[r²SCAN] TiNbAlC in P-3m1: elastic shear modulus = 124 GPa, Young's modulus E = 297 GPa
[r2SCAN+rVV10] La4B4Br5 in C2/m: interband ε2 at 3 eV = 3.2, interband ε2 at 5 eV = 3.2
[r²SCAN] Y2WIr3 in P63/mmc: second-order elastic constant C11 = 336 GPa, second-order elastic constant C12 = 119 GPa, second-order elastic constant C13 = 140 GPa, second-order elastic constant C33 = 362 GPa, second-order elastic constant C44 = 55.1 GPa
[r2SCAN+rVV10] C14H9LaN2O10 in P-1: elastic shear modulus = 15.0 GPa, Young's modulus E = 38.9 GPa, Poisson ratio (ν) = 0.29, density ρ = 2.40 g/cm^3, hydrostatic bulk modulus = 19.4 GPa, universal elastic anisotropy (AU) = 8.6
[LDA] Pb2Si2CGe3 in Cmm2: formation energy per atom = 0.46 eV/atom
[r2SCAN+rVV10] CsPdS in C2/m: C_abs/V of a small sphere in water (400–700 nm) = 12 μm²/μm³, C_abs/V of a small sphere in water (700–1350 nm) = 7.7 μm²/μm³
[r²SCAN] wolframite-type NiMoO4 in P2/c, neutral O vacancy: total magnetic moment change ΔM upon vacancy formation = 0.07 μ_B
[r2SCAN+rVV10] R-3m MgCN2(11-20) on Pnnm RuP2(010): W_sep = 0.87 J/m^2, shortest interfacial contact distance = 1.75 Å, interface dipole = -1.49 eV
[HSE] CmCl3 in P63/m, (10-10) surface, 19.1 Å thick film (remark: doubtful: it includes the strain energy of another functional's geometry): surface energy σ = 0.08 J/m^2
[r2SCAN+U] Tl2MgNiF6 in Fm-3m: magnitude of the Ni spin magnetic moment with spin-orbit coupling = 1.77 μ_B
[r2SCAN+U] LaTi0.5Pd0.5O3 in Pnma, substitutionally disordered alloy: mixing energy per atom (ΔE_mix) = -112.8 meV per atom, regular solution parameter Ω = -2.256 eV per shared site, net magnetic spin moment μ_spin = 0.00 Bohr magnetons per atom, density ρ = 6.65 g/cm^3, relative volume of mixing ΔV_mix/V_Vegard = 2.8 %
[r2SCAN + spin-orbit coupling] BaHI3O9 in P21/c: r²SCAN bandgap including SOC = 3.77 eV
[HSE] C13H10N4O in P-1: calculated bandgap energy = 2.98 eV
[r2SCAN+rVV10 shifted to the HSE06 gap] RbAg2BrCl2 in P21/m: static index of refraction (electronic only) = 1.87, clamped-ion dielectric permittivity ε(∞) = 3.49, optical constant n at 589 nm = 1.92, birefringence in the long-wavelength limit = 0.037, birefringence at 589 nm = 0.053, Vd = 20
[r2SCAN+rVV10] orthorhombic BaPbO3(121) on top of cubic NiO(100): W_sep = 1.09 J/m^2, shortest interfacial contact distance = 1.95 Å
[r²SCAN] CuPdSe2 in P-1: bare conduction-electron plasma energy Ep = 1.94 eV, minimum unscreened plasma energy over polarizations = 1.22 eV, lowest plasmon energy = 17.71 eV, total solar absorptance of an opaque surface = 57 %, visible light transmittance of a 10 nm film = 32 %, energy width ΔE of the hyperbolic window = 0.00 eV
[r2SCAN+rVV10] BiInS2 in Pmc21, (010) surface: work function = 3.99 eV
[r²SCAN] YPd3Cu8 in P3m1: perceptual lightness L* = 82, CIE a* = 1, yellowness (b*) = 7, chroma in the CIE L*a*b* colour space = 7
[r2SCAN+U] KLiPuCl5 in C2/c: spin splitting between the valence band edges = 1.76 eV, E_CBM(opposite spin) − E_CBM = 1.67 eV
[r2SCAN+rVV10] RbY3Ag2Te6 in C2/m: formation energy per atom = -1.20 eV/atom
[r2SCAN+U] Rb2TlMn2F7 in I4/mmm: energy above the ground-state hull = 22 meV per atom, density ρ = 5.12 g/cm^3, E_form (SOC) = -2.812 eV/atom
[r2SCAN+U] schafarzikite-type NiSb2O4: electron band mass = 0.97 mₑ
[HSE06 + spin-orbit coupling] chalcopyrite CuInTe2: undoped electrical conductivity over relaxation time along the a axis at 600 K = 0.0011 ×10¹⁸ per Ω m s, undoped electrical conductivity over relaxation time along the a axis at 900 K = 0.028 ×10¹⁸ per Ω m s, undoped electrical conductivity over relaxation time along the c axis at 600 K = 0.00096 ×10¹⁸ per Ω m s, undoped electrical conductivity over relaxation time along the c axis at 900 K = 0.023 ×10¹⁸ per Ω m s
[r2SCAN+U] inverse spinel NiAl2O4 in P4122: net magnetic moment μ = 0.00 Bohr magnetons per atom
[r²SCAN] NdTb3Zn2 in P21/m: density ρ = 7.90 g/cm^3, ΔE vs. competing phases = 10 meV per atom, DOS(EF) = 0.44 per eV per atom
[GGA-PBEsol] HfTa2WC4 in Pmm2: mean density of states in a window of roughly ±0.2 eV centred on EF = 0.301 states/eV per atom, arithmetic mean of the Voigt and Reuss shear moduli = 218.7 GPa, Young's modulus E in the Hill approximation = 537.3 GPa, Poisson's ratio (Hill) = 0.228, isotropic aggregate VP = 6.531 km s⁻¹, vt (polycrystal) = 3.875 km s⁻¹
[GGA-PBEsol] Hg6S2Se3Te in Pm: volume per atom = 28.7 A^3/atom
[r2SCAN+rVV10] P-3m1 Sc2C(0001) on R3m GeTe(11-20) (remark: this method failed a lab check: work of separation): W_sep = 2.33 J/m^2
[r2SCAN + spin-orbit coupling] RbPdPSe4 in I4/mcm: hole-band spin splitting = 0.00 meV, valence-band spin-splitting constant = 0.00 eV Å, spin splitting ΔCB = 0.00 meV, conduction-band spin-splitting constant α = 0.00 eV Å
[r2SCAN+rVV10] K2SnCl4 in Cmmm: energy above the ground-state hull = 48 meV per atom, cohesive energy Ec = 3.31 eV/atom, density ρ = 2.37 g/cm^3, E_form (SOC) = -1.794 eV/atom
[r²SCAN] Sc3Pt2Au3 in P-62m: mean Bader atomic volume of scandium = 10.3 Å3, mean Bader atomic volume of platinum = 23.3 Å3, mean Bader atomic volume of gold = 23.5 Å3
[r²SCAN] rutile ZnF2 in P42/mnm: volume per atom = 11.6 A^3/atom; vs lab value: volume 11.55 Å³/atom (diffraction)